Benchmark for cotunnite-type SrH2 (Pnma)

Heat capacity at 300 K: calculated: r²SCAN 42.12 J/(K mol SrH2); PBEsol 42.39 J/(K mol SrH2); PET-OMAD-S (machine-learned potential) 42.93 J/(K mol SrH2) | expt.: 9.61 cal/(mol K) (heat capacity, 298.15 K)
Volume: calculated: optB86b-vdW 14.59 Å³/atom; PBEsol 14.26 Å³/atom; vdW-DF-C09 14.44 Å³/atom; vdW-DF2 15.5 Å³/atom; optB88-vdW 14.66 Å³/atom; PBE0 14.81 Å³/atom; r2SCAN+D4 14.57 Å³/atom; vdW-DF-cx 14.48 Å³/atom; LDA 13.73 Å³/atom; r²SCAN 14.84 Å³/atom; HSE06 14.82 Å³/atom; r2SCAN+D3 14.55 Å³/atom; revPBE+D3 14.32 Å³/atom; PBE 14.93 Å³/atom | expt.: 14.93 Å³/atom (293 K, diffraction)
Entropy at 300 K: calculated: PET-OMAD-S (machine-learned potential) 47.91 J/(K mol SrH2); PBEsol 47.4 J/(K mol SrH2); r²SCAN 47.28 J/(K mol SrH2) | expt.: 54 J/(mol K) (standard entropy, 298 K); 11.9 cal/(mol K) (standard entropy, 298.15 K); 50 J/(mol K) (standard entropy); 52 J/(mol K) (standard entropy, orthorhombic)
Density: calculated: optB86b-vdW 3.4 g/cm³; r²SCAN 3.34 g/cm³; HSEsol 3.46 g/cm³; r2SCAN+rVV10 3.39 g/cm³; PBEsol 3.471 g/cm³; PBE 3.32 g/cm³; HSE06 3.35 g/cm³ | expt.: 3.27 g/cm³ (distorted PbCl2 type); 3.269 g/cm³ (orthorhombic); 3.26 g/cm³ (orthorhombic)
Cohesive energy: calculated: diffusion Monte Carlo on cohesion (with LDA's fixed nodes) 2.77 eV/atom; r2SCAN+rVV10 2.89 eV/atom; the RPA on formation and cohesion (on r2SCAN's orbitals) 2.71 eV/atom; r²SCAN 2.82 eV/atom; AFQMC, on the r2SCAN structure 2.75 eV/atom; RPA, on the r2SCAN structure 2.71 eV/atom; diffusion Monte Carlo, on the r2SCAN structure 2.8 eV/atom; PBE 2.59 eV/atom; AFQMC on cohesion (with the RPA's size correction) 2.75 eV/atom | expt.: 2.69 eV per atom
Formation energy: calculated: SCAN -0.654 eV/atom; PW91 -0.699 eV/atom; HSEsol -0.651 eV/atom; r²SCAN -0.661 eV/atom; revPBE+D3 -0.611 eV/atom; PBE0 -0.617 eV/atom; vdW-DF2 -0.706 eV/atom; HSE06 -0.598 eV/atom; LDA -0.708 eV/atom; SevenNet-l3i5 (machine-learned potential) -0.53 eV/atom; PBEsol -0.594 eV/atom; PBE -0.542 eV/atom; r2SCANh -0.672 eV/atom; revTPSS -0.658 eV/atom | expt.: -180.3 kJ/mol, or -0.6229 eV/atom (formation enthalpy, 298 K, standard enthalpy quoted from the National Bureau of Standards tables); -177 kJ/mol, or -0.611 eV/atom (formation enthalpy, α, PbCl2 type, 298 K); -42.2 kcal/mol, or -0.61 eV/atom (formation enthalpy, orthorhombic); -43 kcal/mol, or -0.622 eV/atom (formation enthalpy, 298 K)